AcP$_3$N$_6$ (Ibam) by r2SCAN meta-GGA => volume 14.5 Å³/atom
Fe$_4$Ir$_2$InSi (P$\bar{4}$m2) by r2SCAN meta-GGA => volume 13.5 Å³/atom
gamma-MnO2 (C2/m) by r2SCAN+U => volume 9.7 Å³/atom [experimental value: volume 9.73 Å³/atom (diffraction)]
CsAg$_3$Se$_2$ (C2/m) by r2SCAN+rVV10 => volume 25.6 Å³/atom [experimental value: volume 26.02 Å³/atom (diffraction)]
C$_6$H$_{12}$O$_6$Re$_2$S$_2$ (P$\bar{1}$), under 8 GPa pressure by DFT-LDA => volume 8.0 Å³/atom [experimental value: C6H12O6Re2S2 (P-1) at ambient pressure: volume 11.32 Å³/atom (173 K, diffraction)]
VCo4Ni (C2/m) by SevenNet-0 (machine-learned potential) => volume 10.8 Å³/atom
ScAgPtZn (F-43m) by DFT-LDA => volume 15.6 Å³/atom
Ni$_7$Cd (Fm$\bar{3}$m) by MACE-MPA-0 (machine-learned potential) => volume 12.0 Å³/atom